Simulation summary

## Mn₂CrTi₃(PO₄)₆ (R3, rhombohedral)
hybrid DFT (HSE06) results
highest Mn on-site moment magnitude within atom-centered spheres: 4.37 Bohr magnetons
highest Cr on-site moment magnitude within atom-centered spheres: 2.43 Bohr magnetons
highest Ti on-site moment magnitude within atom-centered spheres: 0.68 Bohr magnetons

## Na₆CoBr₆Cl₂ (R3̄m, rhombohedral)
hybrid DFT (HSE06) results
highest Co on-site moment magnitude within atom-centered spheres: 2.71 Bohr magnetons

## MnSb₂O₆ (C2/m, monoclinic)
hybrid DFT (HSE06) results
highest Mn on-site moment magnitude within atom-centered spheres: 4.08 Bohr magnetons
lab value: MnSb2O6 (P321): ordered moment 4.12 μB (for Mn, 6 K, neutron powder diffraction)

## CsBiVCl₆ (P312, trigonal)
hybrid DFT (HSE06) results
highest V on-site moment magnitude within atom-centered spheres: 2.51 Bohr magnetons

## Ra₂NdCu₂NbO₈ (P4/mmm, tetragonal)
hybrid DFT (HSE06) results
remark: 4f moments left out
highest Cu on-site moment magnitude within atom-centered spheres: 0.68 Bohr magnetons

## LaRhPtAs₂ (P4/nmm, tetragonal)
hybrid DFT (HSE06) results
highest Rh on-site moment magnitude within atom-centered spheres: 0.49 Bohr magnetons

## Cs₂K₃OsO₆ (C2/m, monoclinic)
hybrid DFT (HSE06) results
highest Os on-site moment magnitude within atom-centered spheres: 0.42 Bohr magnetons

## CsAgVBr₆ (C2, monoclinic)
hybrid DFT (HSE06) results
highest V on-site moment magnitude within atom-centered spheres: 1.82 Bohr magnetons
highest Ag on-site moment magnitude within atom-centered spheres: 0.32 Bohr magnetons
highest Br on-site moment magnitude within atom-centered spheres: 0.14 Bohr magnetons